First-principles data

formula & space group & case & functional & volume [Å³/atom] & experiment \\
\hline
manganese aluminum (MnAl) & P4/mmm & -1.5% [110] uniaxial strain & DFT-PBEsol & 12.7 & - \\
TaSi & Cm & - & DFT (r2SCAN) & 15.3 & - \\
Nb0.75V0.25Pt2 & Immm & random alloy & DFT (r2SCAN) & 15.5 & - \\
Ti5TaPt2 & P-4m2 & - & DFT (r2SCAN) & 16.1 & - \\
Rb4Tl3AgCl8 & R-3m & - & r²SCAN+rVV10 & 31.9 & - \\
LaTiSi2O7 & C2 & - & r²SCAN+U & 12.5 & - \\
LiCe3SiS7 & P6_3 & - & DFT (r2SCAN) & 21.9 & - \\
Ru3Rh & Pmm2 & - & DFT (r2SCAN) & 13.5 & - \\
Li5CuO4 & C2/m & biaxial ε_∥ = -1.5%, (100) plane & hybrid DFT (HSE06) & 9.2 & - \\
C22H32Na2O16 & P-1 & - & r²SCAN+rVV10 & 9.1 & - \\
Sb2TeSe2 & Pnma & - & r²SCAN+rVV10 & 31.5 & Sb2TeSe2 (R3m): volume 28.79 Å³/atom (diffraction) \\
TaMo8 & I4/mmm & at 4.5 GPa & DFT-PBEsol & 15.3 & - \\
K3Ca2USe6 & C2/m & - & r²SCAN+rVV10 & 29.1 & - \\
monoclinic silicon arsenide & C2/m & - & PET-OMat-S+D3(BJ) (machine-learned potential) & 22.0 & - \\
ordered CaSe0.8Te0.2 & I4/m & - & B1WC & 26.6 & - \\
LuSbI6 & C2 & - & SevenNet-0+D3(BJ) (machine-learned potential) & 40.4 & - \\
ordered TiS0.5Se1.5 & Pm & +3% [100] uniaxial strain & r²SCAN+D3(BJ) & 21.7 & - \\
PrCoC2 & Cc & - & DFT (r2SCAN) & 13.2 & - \\
Sc2PBi & P6_3/mmc & biaxial ε_∥ = +1%, (11-20) plane & hybrid DFT (HSE06) & 22.8 & - \\
W6IrAl & Pm-3 & - & DFT-PBEsol & 15.3 & - \\
ordered Sn0.5Ge0.25Si0.25 & P3m1 & biaxial ε_∥ = +1.5%, (11-20) plane & mBEEF & 28.4 & - \\
SiSSe & Ima2 & biaxial ε_∥ = +2%, (010) plane & r²SCAN+D3(BJ) & 26.8 & - \\
La6AsPSe4 & C2/m & - & hybrid DFT (HSE06) & 28.2 & - \\
La2Pd4GaAl3 & P-4m2 & -1.2% uniaxial strain along [001] & hybrid DFT (HSE06) & 19.7 & - \\
BaPdCuAl & R3m & - & rMS-RPBEl & 24.3 & - \\
Sr3Mg3SeTeS4 & C2 & - & DFT (r2SCAN) & 24.4 & - \\
Y3Ni4Zn4 & Immm & - & DFT (r2SCAN) & 16.8 & - \\
Na3HgF6 & R3 & - & BLYP & 15.2 & - \\
Rb2Pu2HfS6 & C2/m & - & r²SCAN+rVV10 & 28.8 & - \\
NbRuIrCo & Pmmm & at 3 GPa & hybrid DFT (HSE06) & 13.4 & - \\
ordered Ba0.5Sr0.5Pb2 & P2/m & SL with (m, n) = (1, 1) & hybrid DFT (HSE06) & 36.5 & - \\
HfPt2S3Se3 & Cm & - & r²SCAN+D3(BJ) & 21.5 & - \\